First-principles data

We ran DFT (r2SCAN) on Li10Ge5IrO18 (space group No. 13) and found that its heat of formation is -1.94 eV per atom.

When BaGaSbO (space group No. 26) is calculated with DFT (r2SCAN), the heat of formation is -1.66 eV per atom.

We ran DFT (PBE) on Ta3HfC4 (space group No. 123) and found that its heat of formation is -0.75 eV per atom.

We ran hybrid DFT (HSE06) on Cs2LiLuF6 (space group No. 164) and found that its heat of formation is -3.40 eV per atom.

We ran HSE06+D3 on SnP2Se3S3 (space group No. 146) and found that its heat of formation is -0.28 eV per atom.

We ran DFT (PBE) on Cr2TaO6 (space group No. 136) and found that its heat of formation is -2.28 eV per atom.

When Rb2AlHF4 (space group P4/mmm) is calculated with DFT (r2SCAN), the heat of formation is -2.86 eV per atom.

We ran DFT (PBEsol) on Nb4Fe3RuSb4 (space group No. 215) and found that its heat of formation is -0.40 eV per atom.

When K2NaCl3 (space group No. 65) is calculated with DFT (r2SCAN), the heat of formation is -2.15 eV per atom.

We ran r2SCAN+U on Li2NiF4 (space group No. 74) and found that its heat of formation is -2.80 eV per atom.

When YAlCrS4 (space group I-4) is calculated with r2SCAN+rVV10, the heat of formation is -1.50 eV per atom.

We ran DFT (r2SCAN) on TlYI4 (space group No. 2) and found that its heat of formation is -1.32 eV per atom.

We ran r2SCAN+U on ilmenite-type CoTiO3 and found that its heat of formation is -2.51 eV per atom. In experiments on CoTiO3 (R-3), the formation enthalpy is -1208 kJ/mol (298 K, Kubaschewski's thermochemical tables).

We ran DFT (r2SCAN) on InSbSe2 (space group No. 166) and found that its heat of formation is -0.32 eV per atom.

We ran DFT (PBEsol) on CoCuAl2 (space group No. 225) and found that its heat of formation is -0.38 eV per atom.

When CuTa2Se4 (space group Pm) is calculated with DFT (PBE), the heat of formation is -0.68 eV per atom.

We ran r2SCAN+rVV10 on SnGeS3 (space group No. 46) and found that its heat of formation is -0.36 eV per atom.

When Si2CO2 (space group I-4m2) is calculated with DFT (LDA), the heat of formation is -1.72 eV per atom.

When MgSn2 (space group No. 141) is calculated with DFT (r2SCAN), the heat of formation is 0.03 eV per atom.

We ran DFT (r2SCAN) on Ag3Hg2GaO2 (space group P-3m1) and found that its heat of formation is -0.67 eV per atom.

When TiSnTe (space group No. 129) is calculated with DFT (PBEsol), the heat of formation is -0.47 eV per atom.

We ran DFT (r2SCAN) on Cd2Pt3O8 (space group No. 12) and found that its heat of formation is -0.79 eV per atom.

We ran DFT (r2SCAN) on IrOF3 (space group No. 9) and found that its heat of formation is -1.41 eV per atom.

When NbRuNiSi2 (space group No. 119) is calculated with DFT (LDA), the heat of formation is -0.54 eV per atom.

We ran DFT (PBE) on PbHfO3 (space group No. 161) and found that its heat of formation is -2.51 eV per atom.

We ran DFT (r2SCAN) on LaTiNbO6 (space group Pna21) and found that its heat of formation is -3.40 eV per atom.

We ran r2SCAN+rVV10 on Ga2Te5 (space group No. 87) and found that its heat of formation is -0.29 eV per atom.

We ran hybrid DFT (HSE06) on AlGeSbO6 (space group No. 149) and found that its heat of formation is -1.95 eV per atom.

When Sr2ZnN2 (space group No. 139) is calculated with DFT (PBEsol), the heat of formation is -0.66 eV per atom.

When SrLa2Au3Te3 (space group P-62m) is calculated with DFT (PBE), the heat of formation is -1.00 eV per atom.

We ran DFT (r2SCAN) on Y2ZnPbBi (space group P63/mmc) and found that its heat of formation is -0.78 eV per atom.

We ran DFT (PBEsol) on WRuGe2 (space group No. 225) and found that its heat of formation is 0.13 eV per atom.